Measured properties

CaTiO3 (cubic perovskite, Pm-3m, 5 atoms per cell, high-temperature phase, above about 1400 C) by measurement -> volume of the conventional unit cell 59.17 Å³
SiBr4 (Pa-3, 40 atoms per cell, 237 K, diffraction) by measurement -> volume of the conventional unit cell 1396 Å³
RhSi (CsCl type, Pm-3m, Z = 1) by measurement -> volume of the conventional unit cell 26.01 Å³
K2Zr2O5 (Pnna, 36 atoms per cell, diffraction) by measurement -> volume of the conventional unit cell 552.9 Å³
BeK4As2 (R-3m, hexagonal axes, Z = 3) by measurement -> volume of the conventional unit cell 721.1 Å³
NaMoP2O7 (P21/c, Z = 4, diffraction) by measurement -> volume of the conventional unit cell 544.9 Å³
LiPrS2O8 (P21/c, Z = 4, diffraction) by measurement -> volume of the conventional unit cell 619.2 Å³
CaC4O4 (SrADC type, tetragonal, I41/amd, 36 atoms per cell, 300 K, X-ray diffraction) by measurement -> volume of the conventional unit cell 482.6 Å³
NaMn3V4O12 (cubic AA'3B4O12-type perovskite, Im-3, Z = 2) by measurement -> volume of the conventional unit cell 397.9 Å³
TlPH2O3 (Pna21, Z = 4, 150 K, diffraction) by measurement -> volume of the conventional unit cell 395.9 Å³
AlAs (cubic, F-43m, 8 atoms per cell) by measurement -> volume of the conventional unit cell 178.5 Å³
Ga3Cl7 (Pna21, Z = 4, diffraction) by measurement -> volume of the conventional unit cell 1112 Å³
Y (hcp, P63/mmc, 2 atoms per cell, 298 K) by measurement -> volume of the conventional unit cell 66.24 Å³
Li5ReO6 (P3112, Z = 3, diffraction) by measurement -> volume of the conventional unit cell 310.3 Å³
LaCuSi (P63/mmc, Z = 2, diffraction) by measurement -> volume of the conventional unit cell 128.5 Å³
C9H5F2 (P-1, Z = 2, 296 K, diffraction) by measurement -> volume of the conventional unit cell 334.6 Å³
Bi3Sr (L1_2, Pm-3m, 4 atoms per cell) by measurement -> volume of the conventional unit cell 128.2 Å³
C12H24HgI2O6 (C2/m, Z = 2, 293 K, diffraction) by measurement -> volume of the conventional unit cell 963.3 Å³
Nd2SO6 (I222, 18 atoms per cell, 300 K, diffraction) by measurement -> volume of the conventional unit cell 232.3 Å³
LiInAg2 (Fm-3m, Z = 4, 290 K, X-ray powder diffraction) by measurement -> volume of the conventional unit cell 283.5 Å³
U3Bi4 (Th3P4 type, I-43d, Z = 4) by measurement -> volume of the conventional unit cell 822.1 Å³
GaMg (tI32, I41/a, Z = 16) by measurement -> volume of the conventional unit cell 613.2 Å³
Zn3As2O6 (Pbam, Z = 4, diffraction) by measurement -> volume of the conventional unit cell 685.6 Å³
C3H4O (P-1, 48 atoms per cell, 173 K, diffraction) by measurement -> volume of the conventional unit cell 428.3 Å³
Ca2Fe2O5 (Pnma, 36 atoms per cell, 300 K, diffraction) by measurement -> volume of the conventional unit cell 448.5 Å³
ErInPd2 (Fm-3m, Z = 4, diffraction) by measurement -> volume of the conventional unit cell 298.1 Å³
SrGaSiH (P3m1, 4 atoms per cell, diffraction) by measurement -> volume of the conventional unit cell 75.99 Å³
TbSi2Ir2 (I4/mmm, Z = 2, diffraction) by measurement -> volume of the conventional unit cell 162.2 Å³
Co(AsO2)2 (P42/mbc, 28 atoms per cell, single crystal, 293 K, single-crystal X-ray diffraction) by measurement -> volume of the conventional unit cell 391.4 Å³
BaMnO3 (BaNiO3 type, P63/mmc, 10 atoms per cell, low-temperature form) by measurement -> volume of the conventional unit cell 135.1 Å³
CrTe2 (P-3m1, 3 atoms per cell, 1.6 K, neutron powder diffraction) by measurement -> volume of the conventional unit cell 75.18 Å³
Tb (hcp, P63/mmc, 2 atoms per cell, 298 K) by measurement -> volume of the conventional unit cell 63.86 Å³